crystal & space group & case & theory & result & measured \\
\hline
GaP₀.₁₀₉As₀.₈₉₁ & F4̄3m & random solid solution & r²SCAN & mean Ga–P NN distance 2.38 Å; mean Ga–As NN distance 2.45 Å & - \\
SiP & R-3m & +2% biaxial strain in the (0001) plane & BLYP+D3 & volume per atom 22.6 Å^3/atom & unstrained SiP (Cmc21): volume = 20.64 Å³/atom (293 K, diffraction) \\
hexagonal BeO & P6₃/m & (0001) surface, 5.5 Å film & GGA-PBEsol & surface ionization energy 7.50 eV & - \\
monoclinic KMnHP₃O₁₀ & C2/c & - & r2SCAN+U & total magnetic moment per atom 0.00 μ_B/atom & - \\
rhombohedral Pm₆US₁₂ & R3̄ & - & r2SCAN+rVV10 shifted to the HSE06 gap & zero-frequency electronic refractive index 2.52; clamped-ion dielectric permittivity ε(∞) 6.36; refractive index at 589 nm 2.76; birefringence in the long-wavelength limit 0.045; birefringence (λ = 589 nm) 0.075; optical absorption edge at 1 μm⁻¹ (direct transitions only) 2.37 eV & - \\
L-Mg₂NF & - & F vacancy defect, in the growth that favours it most & r2SCAN with HSE06 band edges & energy of formation for net charge -1 with the electron chemical potential at the VBM 3.64 eV & - \\
monoclinic Al₄GeO₈ & C2/m & +2% uniaxial strain along [100], other dimensions held & GGA-PBEsol & wavenumber of the lowest-lying optical phonon at the Brillouin zone centre (negative if imaginary) 164.8 cm-1; one-third of the trace of the high-frequency dielectric tensor 3.268; orientationally averaged refractive index in the long-wavelength limit 1.808 & - \\
triclinic C₉H₈BrNO₂ & P1̄ & - & r2SCAN+SOC & magnitude of the valence-band spin splitting 0.00 meV; valence-band spin-splitting coefficient α 0.00 eV Å; conduction band spin-splitting energy 0.00 meV; k-linear conduction-band spin-splitting coefficient 0.00 eV Å & - \\
rhombohedral Zr₃Pt₄ & R3̄ & (101̄0) surface & r²SCAN & electron work function 3.79 eV & - \\
hexagonal Cr₂AlC(0001)/rhombohedral InSe(0001) junction & - & - & r2SCAN+rVV10 & minimum atom–atom distance between film and substrate 2.30 Å; interface dipole Δ -0.501 eV & - \\
monoclinic V₆C₅ & C2/m & - & r²SCAN & average V Bader charge 1.43 e; average C Bader charge -1.72 e & - \\
tetragonal Zr₆PtZn & I4/mmm & - & r²SCAN & Drude plasma energy ħΩ_p 2.86 eV; root mean square (RMS) electron velocity on the Fermi surface 3.11 ×10⁵ m/s; ρλ 20.5 ×10⁻¹⁶ Ω m²; smallest principal plasma frequency 2.64 eV; highest plasma frequency ωp in any direction 2.96 eV; product of resistivity and electron mean free path along the most favourable axis 18.9 ×10⁻¹⁶ Ω m² & - \\
orthorhombic Sr₇GeN₆ & Pbcn & Ge vacancy defect & r2SCAN with HSE06 band edges & ZPL energy for electron capture by the +2 charge state 1.17 eV; structural relaxation energy after a defect of charge +2 captures an electron 1.05 eV & - \\
orthorhombic TaAl₂ & Pnma & - & r²SCAN & main component Vzz of the EFG tensor at Ta -6.42 ×10²¹ V/m²; (Vxx − Vyy)/Vzz at the Ta site 0.02; absolute value of eQV_zz/h at the tantalum nucleus 492 MHz; highest Ta NQR frequency 105 MHz & - \\
orthorhombic Y₂PdCdAl₄ & Amm2 & - & r²SCAN & density of states within about 0.2 eV of the Fermi energy 0.360 states/eV per atom & - \\
tetragonal Nb₂Ni₉Ga & P4/mmm & - & r²SCAN & main component Vzz of the EFG tensor at Nb 1.07 ×10²¹ V/m²; (Vxx − Vyy)/Vzz at the Nb site 0.00; absolute value of eQV_zz/h at the niobium nucleus 8.29 MHz; highest Nb NQR frequency 1.38 MHz; main component Vzz of the EFG tensor at Ga 0.25 ×10²¹ V/m²; (Vxx − Vyy)/Vzz at the Ga site 0.00 & - \\
triclinic Sr₆Co₃ScO₁₂ & P1 & - & r2SCAN+U shifted to the HSE06 gap & optical absorption edge at 1 μm⁻¹ (direct transitions only) 2.93 eV; calculated onset–gap separation (E_onset − E_gap) 0.10 eV; optical absorption edge at 10 μm⁻¹ (direct transitions only) 3.65 eV; direct contribution to the absorption coefficient at 589 nm 0.00 per μm; photovoltaic efficiency limit of a 0.5 μm film from direct optical transitions 5.2 % & - \\
rhombohedral Ni₂InSbO₆ & R3 & - & r2SCAN+U & average on-site IFC (Ni) 204 N/m; average on-site IFC (In) 264 N/m; average on-site IFC (Sb) 548 N/m; average on-site IFC (O) 219 N/m & - \\
orthorhombic SrLaCuS₃ & Pnma & at 300 K & r²SCAN & lattice contribution to the thermal conductivity parallel to a 2.1 W/(m·K); κ_lat (b axis) 2.8 W/(m·K); κL,c 2.0 W/(m·K) & - \\
brannerite UTi₂O₆ & - & - & r2SCAN+U & size of the spin moment per uranium atom with spin-orbit interaction included 1.59 Bohr magnetons; net spin magnetic moment including spin–orbit interaction 1.91 μB per formula unit & - \\
YbAsS & Pnma & - & r²SCAN & Yb 5d partial density of states at the Fermi level per eV per Yb atom 0.11; Yb 4f partial density of states at the Fermi level per eV per Yb atom 3.48; As 4s partial density of states at the Fermi level per eV per As atom 0.020; As 4p partial density of states at the Fermi level per eV per As atom 0.32; S 3p partial density of states at the Fermi level per eV per S atom 0.14 & - \\
monoclinic V₅Pt & C2/m & - & r²SCAN & imaginary part of the dielectric constant due to interband transitions at 0.5 eV 91; imaginary part of the dielectric constant due to interband transitions at 0.75 eV 65; imaginary part of the dielectric constant due to interband transitions at 1 eV 55; imaginary part of the dielectric constant due to interband transitions at 1.25 eV 49; imaginary part of the dielectric constant due to interband transitions at 1.5 eV 42; imaginary part of the dielectric constant due to interband transitions at 2 eV 26 & - \\
chalcopyrite CdSnAs₂ & - & +2% uniaxial strain along [110] & DFT-LDA & wavenumber of the lowest-lying optical phonon at the Brillouin zone centre (negative if imaginary) 44.32 cm-1 & - \\
orthorhombic CsClF₂ & Pnnm & - & HSE & calculated min. direct gap 5.81 eV; calculated band gap with SOC 5.73 eV & - \\